Simulation summary

cadmium selenide [P3_121, trigonal] by BLYP -> volume 27.7 Å³/atom [experiment: CdSe (P63mc): volume 28.05 Å³/atom (diffraction)]
Cu2Ga2TaSe5 [P1, triclinic] by r²SCAN+rVV10 -> volume 21.4 Å³/atom
Hf3TiP4 [P3m1] by PET-OMAD-S (machine-learned potential) -> volume 16.9 Å³/atom
MoSbF6 [P3, trigonal] by PBEsol (remark: not the ground state) -> volume 16.1 Å³/atom
RbK2NaBr4 [P2/m], +1.5% biaxial strain in the (001) plane by r²SCAN -> volume 35.7 Å³/atom
NaSmTe2 [R-3m, rhombohedral] by r²SCAN+rVV10 -> volume 32.1 Å³/atom
Pt4AgZn3 [I4/mmm, tetragonal] by r²SCAN -> volume 14.7 Å³/atom
CaCu4Al8 [I4/mmm, tetragonal] by r²SCAN -> volume 15.1 Å³/atom
ZrSi2C3 [Imm2], -1.2% biaxial strain in the (100) plane by r²SCAN -> volume 11.9 Å³/atom
SrNiH3 [Cmcm, orthorhombic] by r²SCAN -> volume 11.6 Å³/atom
Ca5Sb4 [Cmce] by r²SCAN+rVV10 -> volume 30.2 Å³/atom
Si13C [Imm2, orthorhombic], under 15 GPa by GAM -> volume 16.2 Å³/atom
Ba3Hf3As5P [Cm, monoclinic] by HSE06 -> volume 26.2 Å³/atom
zinc metagermanate ilmenite, (11-20) plane strained biaxially by -2.25% by PET-MAD-S 1.6 (machine-learned potential) -> volume 9.6 Å³/atom
Pb2Bi7Se [R3m] by r²SCAN+rVV10 -> volume 34.1 Å³/atom
Sc6PtZn5 [Cmmm, orthorhombic] by r²SCAN -> volume 18.3 Å³/atom